First-principles data

Ba2Pd2Au15 in R-3m by r²SCAN → energy above the hull (EAH) 19 meV per atom, cohesive energy Ec 3.67 eV atom⁻¹, DOS at EF 0.28 per eV per atom, γ_band 12.3 mJ/(mol K²), density 14.98 g/cc, ΔHf (incl. SOC) -0.330 eV atom⁻¹
Co2Pt(1 1 0) in I4/mmm, film 7.4 angstroms in thickness by PBEsol+DMFT → Sommerfeld parameter γ 56.61 mJ/(mol K²)
AgInSe2 in R3m by r²SCAN+rVV10 → energy above the hull (EAH) 84 meV per atom, cohesive energy Ec 3.22 eV atom⁻¹, DOS at EF 0.18 per eV per atom, γ_band 1.72 mJ/(mol K²), density 5.69 g/cc [expt.: AgInSe2 (I-42d): cohesive energy 3.122 eV per atom (heat of atomization); AgInSe2 (chalcopyrite, I-42d): density 5.81 g/cm³ (X-ray)]
ZrNiBi in Pmma by r²SCAN+rVV10 → energy above the hull (EAH) 54 meV per atom, cohesive energy Ec 4.89 eV atom⁻¹, DOS at EF 0.53 per eV per atom, γ_band 3.75 mJ/(mol K²), density 8.99 g/cc, ΔHf (incl. SOC) -0.403 eV atom⁻¹
Ni(O2)F in C222_1 by r²SCAN+U → energy above the hull (EAH) 190 meV per atom, DOS at EF 0.12 per eV per atom, γ_band 1.12 mJ/(mol K²), density 4.58 g/cc
Y6Bi3Sb2Te in C2/m by r²SCAN+rVV10 → energy above the hull (EAH) 5 meV per atom, cohesive energy Ec 4.81 eV atom⁻¹, DOS at EF 0.19 per eV per atom, γ_band 5.4 mJ/(mol K²), density 7.00 g/cc, ΔHf (incl. SOC) -1.313 eV atom⁻¹
LaY2Au3 in P4/mmm by r²SCAN → energy above the hull (EAH) 52 meV per atom, cohesive energy Ec 4.63 eV atom⁻¹, DOS at EF 0.64 per eV per atom, γ_band 9.12 mJ/(mol K²), density 10.38 g/cc, ΔHf (incl. SOC) -0.912 eV atom⁻¹
non-crystalline indium magnesium oxide (Mg/(In+Mg) = 0.08) by r²SCAN+rVV10 (remark: a learned potential made the glass) → vibrational entropy (300 K) 2.67 k_B per atom, E_ZPE 60.2 meV per atom
Zr3Ti3NiAs2 in P-62m by r²SCAN → energy above the hull (EAH) 0.0 meV per atom, cohesive energy Ec 5.46 eV atom⁻¹, DOS at EF 0.75 per eV per atom, γ_band 16.02 mJ/(mol K²), density 6.61 g/cc
Sr2Rh4InAs3 in P-4m2 by r²SCAN → energy above the hull (EAH) 73 meV per atom, cohesive energy Ec 4.41 eV atom⁻¹, DOS at EF 0.44 per eV per atom, γ_band 10.3 mJ/(mol K²), density 7.98 g/cc
TiTaSi in Fmmm by a learned potential, harmonic, at constant volume, without any electrons' part, on a structure that the potential relaxed and DFT didn't → harmonic phonon heat capacity at 298 K calculated with a machine-learned potential 65.7 J/(mol K)
CoNi5 in P-62m, +2% biaxial (0001) strain at constant perpendicular cell length by PBEsol+DMFT → Sommerfeld parameter γ 163.86 mJ/(mol K²)
Ag4Co in Ibam, +1.5% uniaxial strain along [100] by PBEsol+DMFT → Sommerfeld parameter γ 101.00 mJ/(mol K²)
GaAl2As3 in C222 by r²SCAN → frequency of the lowest Γ-point optical mode (negative values denote imaginary frequencies) 80.57 cm^-1, isotropically averaged linear thermal expansion coefficient (TEC) at 300 K 4.956 ppm/°C, overall Grueneisen parameter (T = 300 K) 0.689, Cp (300 K) 134.52 J/(mol K), standard entropy at 298.15 K 169.68 J/(mol K)
BaCu2Al3 in Cmcm by r²SCAN → energy above the hull (EAH) 0.0 meV per atom, cohesive energy Ec 3.77 eV atom⁻¹, DOS at EF 0.21 per eV per atom, γ_band 3.00 mJ/(mol K²), density 5.02 g/cc
ZnGa4Al in C2/c by r²SCAN → energy above the hull (EAH) 120 meV per atom, cohesive energy Ec 2.62 eV atom⁻¹, DOS at EF 0.37 per eV per atom, γ_band 5.28 mJ/(mol K²), density 5.86 g/cc
Al5Ge in Cmmm by r²SCAN → energy above the hull (EAH) 105 meV per atom, cohesive energy Ec 3.54 eV atom⁻¹, DOS at EF 0.37 per eV per atom, γ_band 5.16 mJ/(mol K²), density 3.54 g/cc
CoInF7 in Pnma by PET-MAD, harmonic, on a structure that the potential relaxed and DFT didn't → upper-to-lower edge frequency ratio of the lowest phonon band gap (machine-learning potential, 1 if no gap) 1.06, ZPE (MLIP) 58.4 meV per atom, vibrational entropy at 298 K from a machine-learning potential 207.9 J/(mol K)
delafossite PdCoO2 in R-3m, +1.5% uniaxial strain along [0001] by PBEsol+DMFT → Sommerfeld parameter γ 1.524 mJ/(mol K²) [expt.: unstrained PdCoO2 (R-3m): Sommerfeld coefficient 1.28 mJ/(mol K²)]
Ba2PdPt3Ga4 in P-4m2 by r²SCAN → energy above the hull (EAH) 26 meV per atom, cohesive energy Ec 4.51 eV atom⁻¹, DOS at EF 0.52 per eV per atom, γ_band 12.2 mJ/(mol K²), density 9.83 g/cc, ΔHf (incl. SOC) -0.829 eV atom⁻¹
Sr2CaGa in P4/mmm by r²SCAN → energy above the hull (EAH) 66 meV per atom, cohesive energy Ec 2.34 eV atom⁻¹, DOS at EF 0.76 per eV per atom, γ_band 7.16 mJ/(mol K²), density 3.05 g/cc
La2PtZn3Ga4 in P-4m2 by r²SCAN → energy above the hull (EAH) 44 meV per atom, cohesive energy Ec 3.61 eV atom⁻¹, DOS at EF 0.38 per eV per atom, γ_band 9.0 mJ/(mol K²), density 8.07 g/cc, ΔHf (incl. SOC) -0.673 eV atom⁻¹
TlTaS3 in Pnma by r²SCAN → phonon entropy at 50 K 40.5 J/(mol K), phonon entropy at 100 K 82.5 J/(mol K), phonon entropy at 200 K 146.5 J/(mol K), phonon entropy at 298 K 190.5 J/(mol K), phonon entropy at 600 K 274.0 J/(mol K), phonon entropy at 1000 K 336.5 J/(mol K)
Ti3Sn(0 1 0) in Cmcm, film 10.4 angstroms in thickness by PBEsol+DMFT → Sommerfeld parameter γ 19.732 mJ/(mol K²)
BaGaSb in P3m1 by PET-OMAD-S (machine-learned potential) → frequency of the lowest Γ-point optical mode (negative values denote imaginary frequencies) 95.36 cm^-1, isotropically averaged linear thermal expansion coefficient (TEC) at 300 K 16.94 ppm/°C, overall Grueneisen parameter (T = 300 K) 1.364, Cp (300 K) 74.73 J/(mol K), standard entropy at 298.15 K 138.48 J/(mol K)
V4W5Mo2 in C2/m by r²SCAN → energy above the hull (EAH) 10 meV per atom, cohesive energy Ec 6.44 eV atom⁻¹, DOS at EF 0.51 per eV per atom, γ_band 13.3 mJ/(mol K²), density 13.35 g/cc, ΔHf (incl. SOC) -0.088 eV atom⁻¹
SmPd3B in Pm-3m by PBEsol+DMFT → Sommerfeld parameter γ 7.095 mJ/(mol K²)
Zr3Ir2PdZnAl2 in Amm2 by r²SCAN → energy above the hull (EAH) 7 meV per atom, cohesive energy Ec 5.78 eV atom⁻¹, DOS at EF 0.41 per eV per atom, γ_band 8.73 mJ/(mol K²), density 9.44 g/cc, ΔHf (incl. SOC) -0.886 eV atom⁻¹
CoAgPtNiAl4 in Pmm2, 2 + 2 superlattice by PBEsol+DMFT → Sommerfeld parameter γ 9.128 mJ/(mol K²)
Ta2NiS4 in P-3m1 by r²SCAN+rVV10 → energy above the hull (EAH) 66 meV per atom, cohesive energy Ec 5.89 eV atom⁻¹, DOS at EF 0.18 per eV per atom, γ_band 3.01 mJ/(mol K²), density 7.88 g/cc, ΔHf (incl. SOC) -1.047 eV atom⁻¹
RbLuCuSe3 in Cmcm by r²SCAN+rVV10 → energy above the hull (EAH) 30 meV per atom, cohesive energy Ec 4.29 eV atom⁻¹, DOS at EF 0.72 per eV per atom, γ_band 10.20 mJ/(mol K²), density 5.97 g/cc
Ag2BeSnSe4 in I-42m by r²SCAN+rVV10 → Cv (T = 50 K) 80.0 J/(mol K), Cv (T = 100 K) 132.8 J/(mol K), Cv (T = 200 K) 172.8 J/(mol K), Cv (T = 298 K) 185.6 J/(mol K), Cv (T = 600 K) 196.0 J/(mol K), Cv (T = 1000 K) 198.4 J/(mol K)